| Crystal | Symmetry | Case | Theory | Average volume per atom [A^3/atom] | measured |
|---|---|---|---|---|---|
| SnP | Cm | - | r2SCAN+rVV10 | 26.6 | - |
| TiFeGe | Amm2 | - | DFT (r2SCAN) | 14.1 | - |
| Ca4Mg4SnGe3 | I4mm | - | DFT (LDA) | 23.7 | - |
| TaSiC2 | Pmm2 | - | rev-vdW-DF2 | 11.6 | - |
| Mg2Pd8Bi | Immm | - | DFT (r2SCAN) | 16.7 | - |
| Hf2V | P-3m1 | - | r2SCAN+D4 | 19.9 | - |
| LaGaGeO5 | Pbam | - | DFT (r2SCAN) | 12.0 | - |
| Gd3AlC | Pm-3m | - | hybrid DFT (HSE06) | 24.3 | - |
| ZnCdSn3O8 | Cm | +0.5% uniaxial strain along [010] | DFT (r2SCAN) | 13.1 | - |
| PmTb3N4 | P2/c | - | DFT (r2SCAN) | 15.4 | - |
| grossite calcium dialuminate | - | - | AM05 | 12.5 | volume 12.42 Å³/atom (295 K, diffraction) |
| CaLa2TiO6 | P21/c | - | hybrid DFT (HSE06) | 13.5 | - |